Simulation summary

r2SCAN, harmonic, at constant volume run on Sr2Sc2(B2O5)(BO3)2 in P-1 finished: harmonic heat capacity CV at 298 K (r2SCAN) = 308 J/(mol K)
r2SCAN, harmonic, at constant volume run on yttrium scandium oxide (Y7ScO12) in R-3 finished: harmonic heat capacity CV at 298 K (r2SCAN) = 398 J/(mol K)
r2SCAN+rVV10, harmonic, at constant volume run on ZnAl2GeN4 in Pmn21, element: Ge finished: harmonic heat capacity CV at 298 K (r2SCAN) = 129.6 J/(mol K)
r2SCAN, harmonic, at constant volume run on TaRhGe in Pnma, element: Ge finished: harmonic heat capacity CV at 298 K (r2SCAN) = 69.9 J/(mol K)
r2SCAN+rVV10, harmonic, at constant volume run on barium platinum antimonide (BaPtSb) in P-6m2, element: Sb finished: harmonic heat capacity CV at 298 K (r2SCAN) = 73.2 J/(mol K)
r2SCAN, harmonic, at constant volume run on sodium gallium oxide (NaGaO2) in I-42d finished: harmonic heat capacity CV at 298 K (r2SCAN) = 78.0 J/(mol K)
r2SCAN, harmonic, at constant volume run on Ca-Au-Pb compound CaAuPb in F-43m finished: harmonic heat capacity CV at 298 K (r2SCAN) = 72.9 J/(mol K)
r2SCAN+rVV10, harmonic, at constant volume run on lithium gold telluride (LiAuTe) in F-43m, element: Te finished: harmonic heat capacity CV at 298 K (r2SCAN) = 71.1 J/(mol K)
r2SCAN+rVV10, harmonic, at constant volume run on LiAlP2S6 in P312, element: Li finished: harmonic heat capacity CV at 298 K (r2SCAN) = 209 J/(mol K)
r2SCAN, harmonic, at constant volume run on potassium sodium aluminum fluoride (K2NaAlF6) in Fm-3m finished: harmonic heat capacity CV at 298 K (r2SCAN) = 211 J/(mol K)
r2SCAN, harmonic, at constant volume run on Li-Mg-Hg compound LiMgHg2 in P4/mmm finished: harmonic heat capacity CV at 298 K (r2SCAN) = 94.4 J/(mol K)
r2SCAN, harmonic, at constant volume run on BeCO3 in Ama2 finished: harmonic heat capacity CV at 298 K (r2SCAN) = 63.5 J/(mol K)
r2SCAN+rVV10, harmonic, at constant volume run on lead chloride (PbCl2) in Fm-3m finished: harmonic heat capacity CV at 298 K (r2SCAN) = 72.6 J/(mol K) [expt.: PbCl2 (Pnma): heat capacity 77.1 J/(mol K) (298 K)]
r2SCAN+rVV10, harmonic, at constant volume run on Zn2GeSiN4 in Pc, element: Ge finished: harmonic heat capacity CV at 298 K (r2SCAN) = 132.8 J/(mol K)
r2SCAN+rVV10, harmonic, at constant volume run on lithium mercury indium telluride (LiHg2InTe4) in I-42m finished: harmonic heat capacity CV at 298 K (r2SCAN) = 191.2 J/(mol K)
r2SCAN+rVV10, harmonic, at constant volume run on NaHgAs in Pbcm, element: Na finished: harmonic heat capacity CV at 298 K (r2SCAN) = 72.6 J/(mol K)
r2SCAN, harmonic, at constant volume run on LuTaO4 in Pnna finished: harmonic heat capacity CV at 298 K (r2SCAN) = 113.4 J/(mol K)
r2SCAN, harmonic, at constant volume run on La2MgGeO6 in R-3, element: La finished: harmonic heat capacity CV at 298 K (r2SCAN) = 194 J/(mol K)
r2SCAN, harmonic, at constant volume run on Cs2Mg2(SO4)3 in P213 finished: harmonic heat capacity CV at 298 K (r2SCAN) = 319 J/(mol K)
r2SCAN, harmonic, at constant volume run on Sr2AlSbO6 in C2/m, element: Sb finished: harmonic heat capacity CV at 298 K (r2SCAN) = 193 J/(mol K)
r2SCAN, harmonic, at constant volume run on ThB2C in Pmma finished: harmonic heat capacity CV at 298 K (r2SCAN) = 66.8 J/(mol K)
r2SCAN, harmonic, at constant volume run on Li2BiInS4 in C2/c finished: harmonic heat capacity CV at 298 K (r2SCAN) = 187.2 J/(mol K)
r2SCAN, harmonic, at constant volume run on chalcopyrite MgSiN2 in I-42d finished: harmonic heat capacity CV at 298 K (r2SCAN) = 60.0 J/(mol K) [expt.: MgSiN2 (Pna21): heat capacity 61.72 J/(mol K) (polycrystal, 300 K, adiabatic calorimetry)]
r2SCAN, harmonic, at constant volume run on silver tantalum sulfide (AgTaS3) in Cmcm finished: harmonic heat capacity CV at 298 K (r2SCAN) = 112.0 J/(mol K)